Calculated properties

Ra2SmBiO6 (Fm-3m) by r2SCAN -> cell volume per atom 16.9 Å^3/atom
Cs2PbMnF6 (Fm-3m) by r2SCANh -> cell volume per atom 18.9 Å^3/atom
AsBeK (Cmcm, #63) by HSE06, of the electrons alone, at long wavelengths -> n_max − n_min 0.611, refractive index 2.174
K3O4V (Fmm2, #42), spin-restricted by r2SCAN -> mass density 2.76 g/cm3, cohesive energy (E_coh) 4.65 eV atom⁻¹
InGaSiS4 (I222) by r2SCAN -> mass density 3.13 g/cm3, cohesive energy (E_coh) 3.82 eV atom⁻¹
AlCo2Lu (Fm-3m, #225) by r2SCAN -> cell volume per atom 14.5 Å^3/atom
Hg2MnO6Te (R-3, #148) by r2SCAN+U -> net magnetic moment μ 0.00 μB per atom
D022 Al3Ti (I4/mmm, #139), ε = +1.6% along [001], all other strain components zero by PBEsol -> lowest Γ-point phonon frequency excluding acoustic modes (imaginary reported as negative) 194.3 1/cm, basal-plane resistivity due to electron-phonon scattering at room temperature 9.536 micro-ohm cm, c-axis ρe-ph at room temperature 10.74 micro-ohm cm, electron-phonon coupling strength λ 0.160, mean free path of electrons at room temperature 15.66 nm [experiment: Al3Ti (I4/mmm): resistivity = 20 μΩ cm (film, approximate value)]
MgCr4S8 (R3m), +4.5% uniaxial strain along [11-20], other dimensions held by SevenNet-l3i5 (machine-learned potential) (remark: doubtful) -> strain energy per atom 10.76 meV/atom, longitudinal stress in uniaxial tension (+) or compression (−) 3.991 GPa
CsP2RhRu (I-4m2, #119) by r2SCAN+rVV10 -> cell volume per atom 22.1 Å^3/atom
BCu2GaS4 (Pmn21, #31) by r2SCAN -> mass density 4.30 g/cm3, energy relative to the most stable decomposition products 21 meV/atom, cohesive energy (E_coh) 4.14 eV atom⁻¹
KLaTe2 (R-3m, #166) by PBEsol -> G_Hill 15.40 GPa, Hill-averaged Young's modulus 38.78 GPa, single-crystal elastic constant C11 52.43 GPa, single-crystal elastic constant C12 15.34 GPa, single-crystal elastic constant C13 17.69 GPa
Ni2FeO2(BO3) (Pbam) by r2SCAN -> cell volume per atom 9.3 Å^3/atom [experiment: volume = 9.38 Å³/atom (diffraction)]
4H-SiC, doped with 10^17.5 cm⁻³ Al, grown at 1500 °C with anion share 1 by r2SCAN -> log10 of the hole concentration in cm⁻³ 17.09, thermodynamic supersaturation -1.48 eV
GaAlAsSb (P3m1), +0.8% uniaxial strain along [0001] by LDA -> theoretical minimum direct band gap 0.327 eV
zinc-blende AlAs, -3% equibiaxial strain in (001), other strain components zero by r2SCAN -> lowest Γ-point phonon frequency excluding acoustic modes (imaginary reported as negative) 382.3 1/cm